Task: give the experimental result for Cs2TlVF6 (cubic elpasolite, Fm-3m, Z = 4).
Answer: conventional cell volume 787.1 Å³

Task: give the experimental result for Li6CoO4 (P42/nmc, Z = 2).
Answer: conventional cell volume 198.8 Å³

Q: What conventional cell volume has been measured for CsCoCl3 (hexagonal, CsNiCl3 type, P63/mmc, 10 atoms per cell)?
A: 270 Å³.

Task: give the experimental result for Ca (β, hcp, P63/mmc, 2 atoms per cell, high-temperature phase).
Answer: conventional cell volume 86.58 Å³

Task: give the experimental result for Sr2CaTeO6 (P21/c, 20 atoms per cell, diffraction).
Answer: conventional cell volume 278.2 Å³

Q: What conventional cell volume has been measured for Sc2TeO6 (hexagonal, P321, 27 atoms per cell)?
A: 317.5 Å³.

Task: give the experimental result for CeSi2Pt (Cmcm, 16 atoms per cell, diffraction).
Answer: conventional cell volume 303.8 Å³

Task: give the experimental result for Tl2Cr3O12 (Pbcn, 68 atoms per cell, 293 K, diffraction).
Answer: conventional cell volume 975.7 Å³

Q: What conventional cell volume has been measured for Ca2PI (R-3m, hexagonal axes, Z = 3, diffraction)?
A: 357 Å³.

Task: give the experimental result for TaPd3 (I4/mmm, Z = 2, diffraction).
Answer: conventional cell volume 120.1 Å³

Q: What conventional cell volume has been measured for ZnSiAs2 (chalcopyrite, I-42d, 16 atoms per cell)?
A: 342.5 Å³.

Q: What conventional cell volume has been measured for Sm4Se3O4 (Amm2, Z = 2, 293 K, diffraction)?
A: 418.4 Å³.

Q: What conventional cell volume has been measured for TmNiSb (F-43m, 12 atoms per cell, diffraction)?
A: 243.1 Å³.

Q: What conventional cell volume has been measured for C5H4ClCuN (P-1, Z = 4, 293 K, diffraction)?
A: 572.3 Å³.

Q: What conventional cell volume has been measured for Zr5CuBi3 (P63/mcm, 18 atoms per cell, 293 K, diffraction)?
A: 410.6 Å³.

Q: What conventional cell volume has been measured for GeH8C4O8 (P21/c, 42 atoms per cell, diffraction)?
A: 387.1 Å³.

Task: give the experimental result for CaMg(CO3)2 (dolomite, R-3, hexagonal axes, Z = 3, single crystal).
Answer: conventional cell volume 320.2 Å³

Task: give the experimental result for K2FeC4O4 (Fddd, Z = 8, diffraction).
Answer: conventional cell volume 1478 Å³

Q: What conventional cell volume has been measured for Sr2V2O7 (P41, 88 atoms per cell, diffraction)?
A: 1276 Å³.

Task: give the experimental result for H6C5N3Cl (P21/c, Z = 4, 293 K, diffraction).
Answer: conventional cell volume 655.1 Å³

Q: What conventional cell volume has been measured for PrVGe3 (P63/mmc, 10 atoms per cell, polycrystal, powder X-ray diffraction)?
A: 190.1 Å³.

Task: give the experimental result for ThGeO4 (zircon, I41/amd, Z = 4, 300 K, powder neutron diffraction).
Answer: conventional cell volume 342.9 Å³

Q: What conventional cell volume has been measured for C (graphite, P63/mmc, 4 atoms per cell)?
A: 35.16 Å³.

Q: What conventional cell volume has been measured for Cs2CuH12S2O14 (P21/c, 62 atoms per cell, 293 K, diffraction)?
A: 730.1 Å³.

Q: What conventional cell volume has been measured for Bi4Te3 (laitakarite type, R-3m, hexagonal axes, Z = 3)?
A: 711.6 Å³.

Q: What conventional cell volume has been measured for BaBPO5 (P3221, 24 atoms per cell, diffraction)?
A: 306.5 Å³.

Task: give the experimental result for Li3BrO (Pm-3m, 5 atoms per cell, diffraction).
Answer: conventional cell volume 66.73 Å³

Q: What conventional cell volume has been measured for SmSnPd (Pnma, Z = 4, diffraction)?
A: 269.8 Å³.

Q: What conventional cell volume has been measured for Tm4Zn5Ge6 (Cmc21, 60 atoms per cell)?
A: 1165 Å³.

Q: What conventional cell volume has been measured for MgCr2O4 (picrochromite, Fd-3m, 56 atoms per cell)?
A: 579.5 Å³.

Q: What conventional cell volume has been measured for Sr10(VO4)6F2 (apatite, P63/m, 42 atoms per cell)?
A: 644.7 Å³.

Task: give the experimental result for ScCo4B (P6/mmm, 12 atoms per cell).
Answer: conventional cell volume 144.9 Å³